First-principles data

| compound | symmetry | theory | Fe spin magnetic moment m_s [Bohr magnetons] | measured |
|---|---|---|---|---|
| inverse spinel magnesium ferrite | Imma, no. 74 | r²SCAN+U | 3.94 | MgFe2O4 (spinel, Fd-3m): ordered moment = 2.48 μB (for Fe, Fe3+ on octahedral B site, 14 mol% Mg on A sites, neutron diffraction) |
| rutile FeF2 | P42/mnm | OFR2 | 3.31 | ordered moment = 3.93 μB (rutile, single crystal, for Fe, high-energy nonresonant magnetic x-ray diffraction) |
| ferrous bromide (FeBr2) | P-3m1, no. 164 | r²SCAN+U+rVV10 | 3.64 | ordered moment = 4.4 μB (CdI2 type, for Fe, extrapolated to 0 K) |
| CaFeSi2O6 | C2/c, no. 15 | vdW-DF3-opt2 | 3.39 | - |